Simulation summary

At the r2SCAN+D3(BJ) level, zincblende GaN in #216 shows a hole mass (harmonic mean over directions) of 0.369 m_e. Measurements on GaN (P63mc) find a hole mass of 0.6 m_e (300 K).

According to DFT (r2SCAN), monoclinic LiGaSi2O6 in #9 has a formation energy of -2.66 eV per atom.

At the DFT (PBE) level, ScAlN2 in R-3m (+1.12% shear strain between [0001] and [11-20]) shows an energy relative to the unstrained cell of 0.518 meV/atom and a shear stress of 1.481 GPa.

At the DFT (r2SCAN) level, orthorhombic TlPb2Te2Br in #71 shows a computed least direct gap of 1.15 eV.

At the DFT (r2SCAN) level, Ba2MnFeO6 in P4/mmm shows a largest atomic moment of 3.24 μB, a magnetisation of 0.67 T, a size of the spin polarisation at Fermi level of 63 % and a lead of parallel spins over the best other order of 15.5 meV per magnetic atom.

According to DFT-LDA, MgZnSe2 in P3m1 (-1% biaxial strain in the (0001) plane) has a computed smallest direct gap of 1.485 eV.

According to SevenNet-l3i5 (machine-learned potential), hexagonal ZnGa2PbO6 in #187 has an elastic constant C11 of -126.7 GPa, an elastic constant C12 of 547.4 GPa, an elastic constant C13 of 110.3 GPa, an elastic constant C33 of 160.6 GPa and an elastic constant C44 of 29.63 GPa.

According to DFT (PBEsol), A15 V3Sn has a volume of 14.7 Å³ per atom. Experiment gives it a volume of 15.23 Å³/atom (diffraction).

At the a Pourbaix diagram (r2SCAN+U, with tabulated energies of ions and oxides) level, Ni4Nb2O9 in Pbcn shows a largest share of its atoms other than O and H that dissolve or leave as gas at pH 14 from 0.6 to 1.5 V of 100 %, a volume of the solids with oxygen that it turns into where it is least stable at pH 14 from 0.6 to 1.5 V, over its own of 0.8 and a largest driving force to decompose in water at pH 14 from 0.6 to 1.5 V of 0.13 eV per atom.

At the DFT (r2SCAN) level, orthorhombic Li5CSe2 in #71 shows a density of 2.54 g/cm³, an energy above competing phases of 34 meV/atom and a cohesive energy of 3.63 eV/atom.

According to DFT (r2SCAN), orthorhombic K2Te3 in #62 has a formation energy of -0.87 eV per atom.

At the DFT (PBEsol) level, the (100) face of tetragonal LiFeAs in #129 (d_slab = 7.6 Å) shows a work function of 4.19 eV.

At the DFT (r2SCAN) level, tetragonal Ti2CuAg in #123 shows a lowest optical phonon at the zone centre (negative if imaginary) of 102.3 cm⁻¹, a resistivity from phonons at 300 K (in the basal plane) of 28.06 μΩ cm, a resistivity from phonons at 300 K (along c) of 44.74 μΩ cm and an electrons' mean free path at 300 K of 2.383 nm.

According to DFT (PBE), rhombohedral As2Te3 has a formation energy of 0.00 eV per atom. In the lab, As2Te3 (monoclinic, C2/m) shows a formation enthalpy of -37.7 kJ/mol, or -0.0781 eV/atom (298.15 K).

At the DFT (r2SCAN) level, orthorhombic K3CrSe4 in #42 shows a largest atomic moment of 1.43 μB, a magnetisation of 0.05 T, a size of the spin polarisation at Fermi level of 100 % and a lead of parallel spins over the best other order of 8 meV per magnetic atom.

At the HSEsol level, Cu2ZnHfTe4 in P-42m shows a computed least direct gap of 2.38 eV, a computed band gap with spin-orbit coupling of 2.03 eV, a density of 6.68 g/cm³ and an energy above competing phases of 51 meV/atom.

According to DFT (PBEsol), TiAlN in I-4m2 has a volume of 11.7 Å³ per atom.

According to HSE06@PBE, tetragonal NaMgAs in #129 (ε_biax = -2% in the (001) plane) has a computed smallest direct gap of 1.809 eV.

According to DFT (PBEsol), B1 ZrC has an electron-phonon coupling constant λ of 0.173 and an electrons' mean free path at 300 K of 22.13 nm.

According to DFT (r2SCAN), tetragonal Hg3(SCN)Cl2 in #139 has a density of 6.18 g/cm³, an energy above competing phases of 168 meV/atom and a cohesive energy of 2.67 eV/atom.

According to DFT (r2SCAN), orthorhombic Cs3AgPt2Te4 in #71 has a density of 6.69 g/cm³ and a cohesive energy of 3.32 eV/atom.

According to DFT (r2SCAN), monoclinic Tl2CrVCl6 in #5 has a net magnetic moment of 0.00 μB per atom.

According to DD-r2SCANH with spin-orbit coupling, RbBF4 in I-42m has an excess of the least direct gap over the band gap by DD-r2SCANH of 0.00 eV.

At the DFT (PBEsol) level, layered LiRhO2 shows a lowest optical phonon at the zone centre (negative if imaginary) of 149.0 cm⁻¹, a mean electronic relative permittivity of 7.447, a mean linear thermal expansion coefficient at 300 K of 15.65 10⁻⁶/K, a thermal expansion coefficient across the c axis at 300 K of 10.35 10⁻⁶/K, a thermal expansion coefficient along the c axis at 300 K of 26.26 10⁻⁶/K and a mean Grüneisen parameter at 300 K of 1.720.